Computed values

Crystal  Symmetry  Case  Method  Result  experiment
tetragonal ordered ZnS0.5Se0.5  P-4m2  biaxially strained by +1.5% in the (001) plane  DFT (PBEsol)  calculated Eg 1.50 eV  -
rocksalt NaCl  -  [110] axis strained uniaxially by +0.8%  PBE+D3(BJ)  cell volume per atom 22.1 Å³ per atom  unstrained NaCl (Fm-3m): volume 22.42 Å³/atom (295 K, diffraction)